Calculated properties

Calculations on α-Gd₂NCl₃ with DFT (r2SCAN) yield a C44 of 13.7 GPa, a C55 of 20.6 GPa and a C66 of 37.7 GPa.

Calculations on HfZr₂NbN₄ (space group #10) with DFT (r2SCAN) yield a small-sphere absorption in water over the 400–700 nm range of 45 μm²/μm³ and a small-sphere absorption in water over the 700–1350 nm range of 1.4 μm²/μm³.

Calculations on La2Mn2Al2C (space group C2/m) with DFT (PBEsol) yield a DOS near E_F (about ±0.2 eV) of 0.900 states/eV per atom, a spin polarization near the Fermi level of -42.91 % and a maximum local spin moment of 1.665 Bohr magnetons.

With hybrid DFT (HSE06), we obtain for a Ba₄Ti₃O₁₀(010) slab (space group #42) (top layer BaO, then TiO₂, from the bulk band edges) a CBM depth below vacuum of 0.08 eV.

With r2SCAN with spin–orbit coupling, we obtain for TeSe₃O (space group #1) (remark: The undoped crystal's own electrons and holes change the coefficient by 10 μV/K or more up to 10¹⁸ per cm³ at 900 K, and the second set's often at heavier doping and lower temperature too. Those values hang on the gap, and on giving electrons and holes the same relaxation time. r2SCAN usually makes a gap too narrow. HSE06 gives these bands a gap of 1.70 eV) an intrinsic conductivity normalised by the relaxation time τ at 600 K of 3.6e-05 ×10¹⁸ per Ω m s and an intrinsic conductivity normalised by the relaxation time τ at 900 K of 0.0036 ×10¹⁸ per Ω m s.

Calculations on a CsHO(100) slab (space group #62) (6.6 Å thin film) with DFT (r2SCAN) yield a CBM depth below vacuum of 0.45 eV.

Calculations on ZrVB3 (space group Cmcm) with DFT (r2SCAN) yield a CIELAB lightness L* of 76, a CIE a* of 2, a CIELAB b* of 0.00 and a chroma (C*_ab) of 2.

Calculations on YAsO₃ (space group #160) with DFT (LDA) (remark: without LO-TO splitting) yield a maximum zone-center phonon frequency (no LO-TO splitting) of 745 cm-1.

Calculations on As substituting for S (As_S) (site 1 of 3) in PtTa₂S₆ (space group #12) (sublattice concentration 1/18) with SOGGA yield a DOS near E_F (about ±0.4 eV) of 0.182 states/eV per atom.

With r2SCAN+U, we obtain for Cu₃NiO(PO₄)₂ (space group #14) a calculated lowest direct bandgap of 1.17 eV.

With DFT (PBEsol), we obtain for elpasolite Cs2NaYF6 (space group Fm-3m) (remark: without LO-TO splitting) a maximum zone-center phonon frequency (no LO-TO splitting) of 469 cm-1. Experiment gives it a highest zone-centre phonon of 468 cm⁻¹.

With ensemble Monte Carlo (on r2SCAN's valleys corrected by HSE06), we obtain for AgInGeSe₄ (space group #82) (bands: hse06, direction: fastest, kelvin: 300, field: 100, length: 50) an electron peak velocity v_peak of 1.39 10⁷ cm/s, an electric field to reach 90% of the maximum electron drift velocity of 16 kV/cm, a field E_p at the maximum of the electron velocity-field characteristic of 21 kV/cm, a drop in electron drift velocity from its peak to its value at twice the peak field of 34 %, an electron drift velocity v_d at E = 100 kV/cm of 0.50 10⁷ cm/s and an average energy per electron in an electric field of 100 kV/cm of 0.666 eV.